DFT results

| formula | symmetry | case | method | remark | result | experiment |
|---|---|---|---|---|---|---|
| Sr2Ag2SbP | P-6m2 | at 600 K | r2SCAN+rVV10 | - | intragranular κ_lat along the a axis (grain size 100 nm) 0.76 W m-1 K-1; b-axis κph within one 100 nm crystallite 0.76 W m-1 K-1; phonon thermal conductivity in the c direction inside one 100 nm grain 0.46 W m-1 K-1 | - |
| V11Mo | Immm | - | DFT-r2SCAN | - | ΔEf 0.0 eV atom⁻¹ | - |
| α-calcium silicon nitride | - | - | r2SCAN with HSE06 band edges | - | p-type doping limit above the VBM 0.67 eV; n-type doping limit below the CBM 1.73 eV | - |
| 1L WSSe (Se side down)/Cu(110) | - | - | r2SCAN+rVV10 | - | unrelaxed interfacial cleavage energy 0.863 J/m2; interface distance d 2.36 Å; WF of the contact 4.45 eV | - |
| zinc-blende copper monochloride | F-43m | - | DFT-HSE06 | - | cell volume per atom 20 Å3/atom | volume 19.90 Å³/atom (diffraction) |
| MgZnW2N4 | P-3m1 | - | r2SCAN shifted to the HSE06 gap | - | long-wavelength index of refraction 3.18; ε∞ 10.1; refractive index at 589 nm 3.48; zero-frequency electronic birefringence Δn(0) 0.609; birefringence (λ = 589 nm) 0.859; threshold energy for direct absorption of 1 per micrometer 2.64 eV | - |
| Fe3Cu | Cmmm | - | DFT-r2SCAN | - | worst-axis ρ0λ 14.9 ×10⁻¹⁶ Ω m²; spin polarization of the current 66 % | - |
| Ba(ClO3)2·H2O | C2/c | K dopant on a Ba site (K_Ba) | r2SCAN with HSE06 band edges | further charges may be stable | unpaired electron count at charge 0 1; unpaired electron count at charge -1 0.00 | - |
| C2H24Co2N22O8 | P-1 | - | r2SCAN+rVV10 | - | electron effective mass at 4° from the b axis 17 m_e | - |
| benitoite-type KCaP3O9 | - | - | DFT-r2SCAN | - | incompressibility 48 GPa | - |
| Sr3AgF7 | Cmcm | - | DFT-r2SCAN | - | mean Bader basin volume V_Bader of Ag 22.0 Å³; mean Bader basin volume V_Bader of Sr 17.1 Å³; mean Bader basin volume V_Bader of F 15.7 Å³ | - |
| In2STe2 | Imm2 | - | r2SCAN+SOC | - | calculated smallest direct gap 1.329 eV | - |
| CuAuZn3 | Cmcm | - | DFT-r2SCAN | - | interband part of Im ε(ω) at a photon energy of 0.5 eV 114; interband part of Im ε(ω) at a photon energy of 0.75 eV 49; interband part of Im ε(ω) at a photon energy of 1 eV 19; interband part of Im ε(ω) at a photon energy of 1.25 eV 13; interband part of Im ε(ω) at a photon energy of 1.5 eV 16; interband part of Im ε(ω) at a photon energy of 2 eV 15 | - |
| CrSnVO6 | P4_2nm | at 300 K | r2SCAN+U | - | 100 × F_cubic/F_harmonic at classical thermal displacements 14; percentage share of four-phonon interactions in the scattering of heat-conducting phonons 5; percentage of lattice thermal conductivity from wave-like tunnelling 8 | - |
| amorphous aluminum boron oxide (B/(Al+B) = 0.5) | - | - | DFT-r2SCAN | a learned potential made the glass | zero-frequency dielectric constant 6.18 | - |
| Cs5RuO4F2 | Amm2 | - | DFT-HSE06 | - | largest absolute integrated magnetization in any Ru atomic sphere 0.47 μB | - |
| ZnGeAsP | R3m | at 300 K | DFT-r2SCAN | - | median group velocity of heat-carrying phonons along the direction of lowest thermal conductivity 1.5 km s⁻¹; κ-weighted median phonon lifetime for transport along the least conductive direction 69 ps | - |
| Hf3GaN2 | Immm | - | DFT-r2SCAN | - | ΔEf -1.2 eV atom⁻¹ | - |
| Ba2YGaTe5 | Cmc2_1 | - | BLYP | - | lattice parameter along the a axis 4.587 Å; b-axis length 21.231 Å; cell length c 14.617 Å | a = 4.441, b = 20.035, c = 14.053 Å (153 K, diffraction, on the paper's own axes) |
| GaAl3N4 | Cm | holes | HSE06+SOC | - | (PF/τ)_max (300 K, abs(S) ≥ 100 μV/K) 12 ×10¹⁰ W/(m K² s) | - |
| 1L ZrNCl/Pt(110) | - | - | r2SCAN+rVV10 | - | unrelaxed interfacial cleavage energy 0.555 J/m2; interface distance d 2.574 Å; WF of the contact 5.286 eV; vacuum level shift on adding the 2D layer -0.533 eV | - |
| Na2GaMoF8 | Cmmm | - | r2SCAN+U | - | saturation magnetization 0.22 T | - |
| Rb2Y2HfS6 | C2/m | - | r2SCAN+rVV10 | - | Hf-site Vzz -1.61 ×10²¹ V/m²; quadrupole asymmetry parameter for hafnium 0.05; unsigned quadrupole coupling constant (QCC) of Hf 131 MHz; highest pure quadrupole resonance frequency of hafnium 28.1 MHz | - |
| aluminium orthovanadate | P-1 | gap: HSE06, wavelength: 248, period: 100, width: 30, height: 150 | r2SCAN with the gap of HSE06, with independent particles | - | index of refraction of the film at 248 nm 2.30; optical constant k of the film at 248 nm 1.48 | - |